According to r2SCAN, ZnCaSrBa (space group P4mm) has a Vzz at the Ba nucleus of -11.0 ×10²¹ V/m², a η of the EFG at Ba of 0.00, a Ba NQCC (absolute value) of 63.0 MHz and a highest ν_NQR(Ba) of 31.5 MHz. According to r²SCAN+rVV10, RhBa8As3Br4 (space group R-3m) has a number of electrons in occupied 5p states per Ba atom of 6.0, a barycentre of the filled part of the Ba 5p band referenced to the valence band edge Ev of -12.85 eV, a number of electrons in occupied 4d states per Rh atom of 9.2, a barycentre of the filled part of the Rh 4d band referenced to the valence band edge Ev of -0.44 eV, a number of electrons in occupied 4s states per As atom of 1.8 and a barycentre of the filled part of the As 4s band referenced to the valence band edge Ev of -8.29 eV. At the DD-RSH-CAM level, a vacant S site in Ir2GaBiS6 (space group P2_1/m) (site 2e at 0.05 0.25 0.8) (remark: further charges may be stable) shows a transition level ε(+/0) measured from the VBM of 0.20 eV, a transition level ε(+/0) measured down from the CBM of 1.55 eV, a transition level ε(0/2−) measured from the VBM of 1.00 eV and a transition level ε(0/2−) measured down from the CBM of 0.75 eV. According to r²SCAN with the gap of HSE06, with independent particles, InMgKS3 (space group Cmcm) has a k (film, λ = 193 nm) of 1.19 and a film n at 193 nm of 2.72. At the r2SCAN level, BeTi (space group Pm-3m) shows a shear modulus of 83 GPa and a Young's modulus of 205 GPa. According to PBEsol, ScAl4N5 (space group I4/m) has a minimum optical phonon frequency ω_min at the Γ point (imaginary modes negative) of 287.2 cm-1, a mean high-frequency relative permittivity of 6.234, a mean long-wavelength refractive index of 2.497 and an optical birefringence (extraordinary minus ordinary) of 0.025. In the lab, Al0.8Sc0.2N (wurtzite, P63mc) shows a refractive index of 2.124 (film, at 1550 nm, in the basal plane, prism coupling). According to r²SCAN+rVV10, beta-TeI has a V/N of 39 Å3/atom. Experimentally, it has a volume of 37.97 Å³/atom (diffraction). At the r2SCAN level, Zr4TaAl3 (space group I4/mcm) shows a calculated bandgap of 0.0 eV. According to r²SCAN+rVV10, AlBiBaS4 (space group P2_1/m) has a nearest-neighbour bond length d(Al–S) of 2.21 Å, a nearest-neighbour bond length d(Bi–S) of 2.68 Å and a nearest-neighbour bond length d(Ba–S) of 3.06 Å. At the r²SCAN+U level, ScVO3 (space group R-3) shows an in-plane (ab) hole effective mass of 6.4 m_0 and a m*h,∥c of 7.1 m_0. According to r²SCAN+rVV10 with HSE06 band edges, a S-on-Se antisite in WSeS (space group P-3m1) (in the growth that favours it most) has an energy of formation for net charge 0 with the electron chemical potential at the VBM of -0.06 eV. According to r2SCAN, GaPt2SrGe (space group P4/nmm) has a Vzz at the Sr nucleus of 1.57 ×10²¹ V/m², a η of the EFG at Sr of 0.00, a Sr NQCC (absolute value) of 11.6 MHz, a highest ν_NQR(Sr) of 1.93 MHz, a Vzz at the Ga nucleus of -2.50 ×10²¹ V/m² and a η of the EFG at Ga of 0.00. At the AFQMC on cohesion (against r²SCAN) level, Cu2SiS3 (space group Imm2) shows an AFQMC correction to E_coh of 0.01 eV per atom. At the r2SCAN level, Cu4Rh5 (space group I4/mmm) shows a V/N of 13 Å3/atom. At the r2SCAN level, the Mössbauer signal from 119Sn nuclei in SnZrTe (space group P4/nmm) shows a Sn Mössbauer shift δ (w.r.t. CaSnO3 or SnO2) of 1.85 mm/s, a quadrupolar splitting for Sn of 1.55 mm/s, a Vzz at the Sn nucleus of -18.7 ×10²¹ V/m² and a η of the EFG at Sn of 0.00. At the DD-RSH-CAM level, interstitial H in MgZn3O4 (space group Cm) shows a transition level ε(+/0) measured from the VBM of 4.68 eV, a transition level ε(+/0) measured down from the CBM of 0.05 eV, a transition level ε(0/−) measured from the VBM of 4.69 eV and a transition level ε(0/−) measured down from the CBM of 0.04 eV.